1. PtRb2Cl6 in Fm-3m, #225: HSE06 calculated direct band gap 3.16 eV
2. FeRbSe2 in C2/c, #15: r2SCAN+rVV10 theoretical density 4.28 g/cm3, formation energy with respect to competing phases -57 meV per atom, atomisation energy per atom 3.72 eV/atom
3. CrRbSe2 in R3m, #160: r²SCAN maximum local magnetic moment 3.01 Bohr magnetons, saturation magnetization 0.35 T, min(E_non-FM) − E_FM 0.0 meV per magnetic atom
4. BaPbC2O6 in Pmm2, #25: r²SCAN formation energy from the elements -1.91 eV/atom
5. Mn3CoTlO8 in R3m, #160: r2SCAN+rVV10 (remark: the magnetic order is undecided) maximum local magnetic moment 2.52 Bohr magnetons, min(E_non-FM) − E_FM 0.0 meV per magnetic atom
6. Cs4SiTe4 in I-42m, #121: PBE theoretical density 2.84 g/cm3, formation energy with respect to competing phases 55 meV per atom, atomisation energy per atom 2.73 eV/atom
7. Ir3Hf in Pm-3m, #221, (001) in-plane biaxial strain of -1.2%: PET-OMAD-S (machine-learned potential) (remark: without LO-TO splitting) maximum zone-center phonon frequency (no LO-TO splitting) 184 cm⁻¹
8. Nb13Ti4 in I4/m, #87: r²SCAN (remark: the magnetic order is undecided) maximum local magnetic moment 0.12 Bohr magnetons, saturation magnetization 0.05 T, absolute spin polarisation at the Fermi level 0.0 %, min(E_non-FM) − E_FM 0.0 meV per magnetic atom
9. Co2BaO4 in Ima2, #46: PBE+U maximum local magnetic moment 2.60 Bohr magnetons, saturation magnetization 0.00 T, min(E_non-FM) − E_FM -317 meV per magnetic atom
10. LiCaFe4As4 in P4/mmm: r²SCAN formation energy from the elements -0.39 eV/atom
11. Al2NaSi2 in P-3m1, #164: PBEsol logarithmic average phonon frequency ω_log 15.6 meV, London magnetic penetration depth of the defect-free crystal 61 nm, intrinsic coherence length ξ_0 876 nm, λ⟨ω²⟩ 243 meV²
12. GaOCl(010) surface in Pca2_1, #29: DD-RSH-CAM, with the vacuum from r2SCAN+rVV10 E_vac − E_VBM (DD-RSH-CAM) 10.30 eV, surface DD-RSH-CAM electron affinity 3.86 eV
13. C2H in P-3m1, #164: LDA net magnetic moment μ 0.00 μB/atom
14. Ir3CeB2 in P6/mmm, #191: r²SCAN shear modulus G 125.2 GPa, Young's modulus E 323 GPa
15. Pd2Y2O7 in Fd-3m, #227: r²SCAN formation energy from the elements -2.15 eV/atom
16. Hg2Ti2O9P2 in I4/m, #87: r2SCAN+rVV10 volume per atom 15.8 Å³/atom
17. GaN: r²SCAN volume per atom 11.4 Å³/atom [measured: volume 11.52 Å³/atom (diffraction)]
18. RbN3 in P4/mmm: PET-MAD-S 1.6+D3(BJ) (machine-learned potential) formation energy from the elements -0.26 eV/atom [measured: RbN3 (I4/mcm): formation enthalpy -0.29 kJ/mol]
19. InLi3 in P4/mmm, #123: LDA net magnetic moment μ 0.00 μB/atom
20. alpha-VBiPbO5: HSE06 calculated direct band gap 4.06 eV
21. Mo2Se3Te in Pmc21, sheet, 1 layer: PBE+D3(BJ) cleaving energy 0.56 J m⁻²
22. LiF in Fm-3m, +0.5% uniaxial strain along [001]: PBE (remark: doubtful) orientationally averaged effective hole mass (harmonic average) 2.397 mₑ
23. Fe4Li2S7 in P1, #1: PBEsol theoretical density 3.20 g/cm3
24. zinc-blende CoO: r²SCAN electron effective mass m* 0.44 mₑ
25. Ni3VTe8 in C2/m, #12, two-dimensional (2D) nanosheet, layer count 1: rVV10 cleaving energy 0.60 J m⁻²
26. Bi2SSe2 in R-3m, sheet, 2 layers: r2SCAN+rVV10 cleaving energy 0.29 J m⁻²
27. GaNaH4 in I4_1/a, #88: HSE06 calculated direct band gap 5.18 eV
28. UO2(OH)2·H2O in P2_1/m, #11: r2SCAN+rVV10 formation energy from the elements -1.91 eV/atom [measured: UO3(H2O)2 (phase not stated): formation enthalpy -446.2 kcal/mol (298 K)]
29. L10 ZrHg in P4/mmm: anisotropic Eliashberg theory in PBEsol T_c (aniso. Eliashberg) 0.8 K
30. VTaN2 in P6_3/mmc, #194: r²SCAN bulk modulus B 302 GPa
31. BeZnS2 in P-4m2, -1.2% uniaxial strain along [100]: r²SCAN electron effective mass m* 0.40 mₑ
32. NaCl-type SrS, (111) in-plane biaxial strain of +3%: PBEsol zero-frequency electronic refractive index (directional average) 2.188, double refraction (n_e − n_o) -0.018 [measured: unstrained SrS (B1, Fm-3m): refractive index 2.107 (at 589 nm)]